Calculated properties

Q: What does r2SCAN+D4 give for strontium indate in Pnma?
A: The formation energy from the elements is -2.29 eV per atom.

Q: What does r2SCAN give for protactinium copper phosphide (PaCuP2) in I4/mmm?
A: The bulk resistivity times mean free path along the axis where the product is largest is 68.0 ×10⁻¹⁶ Ω m².

Q: What does r2SCAN+rVV10 give for CdIn4As4Se in R3m?
A: The occupied As 4s band centre relative to the VBM is -10.63 eV, the n(As 4p) per atom summed over filled states is 3.8, the occupied As 4p band centre relative to the VBM is -2.52 eV, the n(Se 4p) per atom summed over filled states is 5.0 and the occupied Se 4p band centre relative to the VBM is -2.90 eV.

Task: estimate the TPSS result for intermetallic Y3PdCd2 in P4/mmm.
Answer: density of states N(E) averaged over approximately E_F ± 0.2 eV 0.810 states/eV per atom

Task: estimate the r2SCAN result for Ru5SbSi2Zr2 in P4/mbm.
Answer: Fermi-level DOS including spin-orbit effects 0.33 per eV per atom

Task: estimate the r2SCAN result for intermetallic Y5NiZn4 in P4/mmm.
Answer: rigidity modulus 35.7 GPa, E-modulus 91.3 GPa, Poisson's ratio σ 0.28, crystallographic density D_x 5.80 g/cc, bulk modulus of elasticity 69.1 GPa and A^U 0.18

Q: What does r2SCAN give for Hf2AlGe3 in Amm2?
A: The crystallographic density D_x is 9.40 g/cc, the energy relative to the most stable decomposition products is 51 meV per atom, the cohesive energy per atom is 5.12 eV per atom and the DOS at the Fermi level is 0.27 per eV per atom.

Q: What does r2SCAN give for Ru2SeS3 in P21?
A: The wavenumber of the most intense Raman band is 328 cm-1, the area fraction of the most intense Raman line in per cent is 23, the Raman scattering efficiency S of the strongest mode is 3300 ×10⁻⁹ per cm per sr, the sum of the scattering efficiencies of all Raman lines is 14000 ×10⁻⁹ per cm per sr and the average electronic dielectric constant is 14.99.

Task: estimate the r2SCAN result for Na3OS3V in Cmc2_1.
Answer: energy above the hull (EAH) 0.0 meV per atom, cohesive energy per atom 4.02 eV per atom and crystallographic density D_x 2.29 g/cc

Q: What does r2SCAN give for Ba2PdZn4Ge3 in P-4m2?
A: The spectral reflectance R(λ) at 450 nm is 54 %, the spectral reflectance R(λ) at 550 nm is 54 %, the spectral reflectance R(λ) at 633 nm is 50 % and the spectral reflectance R(λ) at 650 nm is 50 %.

Task: estimate the HSE06 result for AlISe in Pca2_1.
Answer: calculated lowest direct bandgap 3.84 eV, calculated E_g (with SOC) 3.55 eV and calculated lowest direct bandgap including spin-orbit interaction 3.55 eV

Task: estimate the r2SCAN result for F7O4Y5 in Aea2.
Answer: CBM effective mass 2.30 mₑ

Q: What does r2SCAN+rVV10 give for GeBr2 in P21/m?
A: The volume is 34.3 Å³ per atom.
In the lab, GeBr2 (P21/c) shows a volume of 30.49 Å³/atom (diffraction).

Task: estimate the PBEsol result for francium potassium fluoride (FrKF2) in R-3m ((0001)-plane biaxial strain: -3.6%) (remark: without LO-TO splitting).
Answer: ω_max(Γ) 257 cm-1

Q: What does r2SCAN+U shifted to the HSE06 gap give for thallium magnesium cobalt fluoride (Tl3Mg2CoF9) in P-3m1?
A: The zero-frequency electronic refractive index is 1.76, the electronic dielectric constant is 3.11, the real refractive index (589 nm) is 1.79, the optical anisotropy Δn in the long-wavelength limit is 0.000, the optical birefringence at 589 nm is 0.000 and the Abbe number V_d is 39.

Q: What does HSE06 with spin–orbit coupling give for free carriers (electrons) in copper tin iridium sulfide (CuSnIrS4) in Imma?
A: The peak τ-scaled power factor σS²/τ at 300 K is 2.8 ×10¹⁰ W/(m K² s), the peak τ-scaled power factor σS²/τ at 600 K is 10 ×10¹⁰ W/(m K² s) and the peak τ-scaled power factor σS²/τ at 900 K is 25 ×10¹⁰ W/(m K² s).